Computed values

Crystal, Symmetry, Case, Theory, Remark, Result, lab value
Ba₂Bi₂O₂Te₃, C2/m, -, r2SCAN, -, average high-frequency dielectric constant 10.20; long-wavelength index of refraction (isotropic average) 3.194, -
Ca (calcium), R3̄m, -, r2SCAN, -, D_calc 1.54 g/cm^3, "Ca (α, Fm-3m): density = 1.55 g/cm³ (300 K)"
VCr₃Ni₁₂, P4/mmm, -, r2SCAN, -, volume magnetization μ0M 0.51 T; spin polarisation at the Fermi level 87 %, -
alpha-Al2O3, R-3c, C on Al's site next to Ge on Al's site, r2SCAN, C_Al–Ge_Al(-2) has rearranged away from the named sites; the host may rearrange around C_Al–Ge_Al(-2), metastable (−2/−1) defect level above the top of the valence band 4.12 eV, -
glassy (SnO₂)₀.₄₈₁(In₂O₃)₀.₂₃₅(HfO₂)₀.₂₈₄, -, -, r2SCAN, a learned potential made the glass, static dielectric constant 17.331, -
Li₃BP₂O₈, P1̄, p-type conduction, r2SCAN+SOC, "The holes are so heavy that they may hop rather than move in bands, which the calculation assumes", Seebeck coefficient at 900 K and a carrier concentration of 1e+18 cm⁻³ 836 μV K⁻¹; Seebeck coefficient at 900 K and a carrier concentration of 1e+19 cm⁻³ 638 μV K⁻¹; Seebeck coefficient at 900 K and a carrier concentration of 1e+20 cm⁻³ 440 μV K⁻¹; Seebeck coefficient at 900 K and a carrier concentration of 1e+21 cm⁻³ 241 μV K⁻¹, -
clinopyroxene magnesium metagermanate, -, -, HSE06, -, computed smallest valence-to-conduction band separation at the same k-point 4.73 eV, "MgGeO3 (Pbca): optical gap = 5.68 eV (polycrystal, 295 K, diffuse reflectance)"
Ti₂VSbN, Cmcm, -, r2SCAN, -, elastic modulus c11 246 GPa; elastic modulus c12 93.4 GPa; elastic modulus c13 89.2 GPa; elastic modulus c22 181 GPa; elastic modulus c23 121 GPa; elastic modulus c33 269 GPa, -